HgPd2Sc in Fm-3m, No. 225; r2SCAN+rVV10; mean atomic volume 17 Å³/atom
ordered BaTe0.5S0.5 in P4/mmm, No. 123; revPBE; mean atomic volume 40 Å³/atom
NiFe2VO6 in C2; r2SCAN; mean atomic volume 10 Å³/atom
LiNb2Se4 in P-3m1, No. 164; r2SCAN; mean atomic volume 21 Å³/atom
vacancy-ordered double perovskite Cl6Rb2Te; AM05; mean atomic volume 32 Å³/atom [expt.: volume = 29.77 Å³/atom (diffraction)]
Co2MnN in C2, No. 5; r2SCAN; mean atomic volume 10 Å³/atom
CdIn2S4 in Fd-3m; PBEsol; mean atomic volume 23 Å³/atom [expt.: volume = 22.48 Å³/atom (diffraction)]
CsHgSb in P213, No. 198; PBEsol; mean atomic volume 39 Å³/atom